First-principles data

Calculations on Al6Sr4O12Se (space group I-43m) with r2SCAN meta-GGA yield a volume of 17.6 Å³/atom. With r2SCAN+rVV10, we obtain for SnTeSe (space group C2/m) a volume of 29.6 Å³/atom. With SG4, we obtain for GeSi10C (space group P3m1) a volume of 18.4 Å³/atom. With DFT (PBEsol), we obtain for Ru4ZrGe3 (ruthenium zirconium germanide) (space group Im-3m) a volume of 14.2 Å³/atom. Calculations on ordered MgCd0.25Hg0.75LaIn (space group P-43m) with GAM yield a volume of 27.6 Å³/atom. With WC, we obtain for MgCd2Sb2 (space group P-3m1) a volume of 26.3 Å³/atom. With DFT-LDA, we obtain for intermetallic ScIrPtSn (space group I-4m2) a volume of 16.3 Å³/atom. With SCAN+rVV10, we obtain for Al6P5As (space group P-4m2) a volume of 20.7 Å³/atom. With r2SCAN meta-GGA, we obtain for NaCuCdF6 (sodium copper cadmium fluoride) (space group P-31c) a volume of 13.3 Å³/atom. With r2SCAN+rVV10, we obtain for ScNbBi2 (space group Pmma) a volume of 25.9 Å³/atom. Calculations on intermetallic CeAgPb (space group P6_3mc) with r2SCAN meta-GGA yield a volume of 26.8 Å³/atom. With r2SCAN+rVV10, we obtain for Na6MnSe4 (sodium manganese selenide) (space group P6_3mc) a volume of 24.4 Å³/atom. As measured, it has a volume of 25.35 Å³/atom (diffraction). Calculations on SrTiF5 (strontium titanium fluoride) (space group C2/c) (at 3 GPa) with r2SCAN meta-GGA yield a volume of 14.7 Å³/atom. With r2SCAN+U+rVV10, we obtain for Rb2MnCl4 (rubidium manganese chloride) (space group I4/mmm) a volume of 28.9 Å³/atom. Experimentally, it has a volume of 29.40 Å³/atom (diffraction). With r2SCAN meta-GGA, we obtain for intermetallic Rh7In3 (space group C2/m) a volume of 15.4 Å³/atom. Calculations on RbBiZnTe3 (space group Cmcm) with HSE06+D3 yield a volume of 32.3 Å³/atom. Calculations on ordered Cd0.25Hg0.75O (space group Pm) with BEEF-vdW yield a volume of 17.0 Å³/atom. Calculations on intermetallic LaGa6Al (space group P4/mmm) with optB88-vdW yield a volume of 21.0 Å³/atom. With r2SCAN+rVV10, we obtain for Bi2AgSbS5 (space group Cmc2_1) a volume of 24.5 Å³/atom. Calculations on Rb2CdNiCl6 (rubidium cadmium nickel chloride) (space group R-3m) with r2SCAN+U+rVV10 yield a volume of 25.7 Å³/atom. Calculations on intermetallic LaNiPd (space group Immm) with r2SCAN meta-GGA yield a volume of 20.9 Å³/atom. With r2SCAN meta-GGA, we obtain for Lu2S3 (space group P21/m) a volume of 24.4 Å³/atom. With r2SCAN meta-GGA, we obtain for intermetallic ScTiPt6 (space group P4/mmm) a volume of 15.4 Å³/atom. With r2SCAN meta-GGA, we obtain for ZrB (zirconium boride) (space group Cmcm) a volume of 13.6 Å³/atom.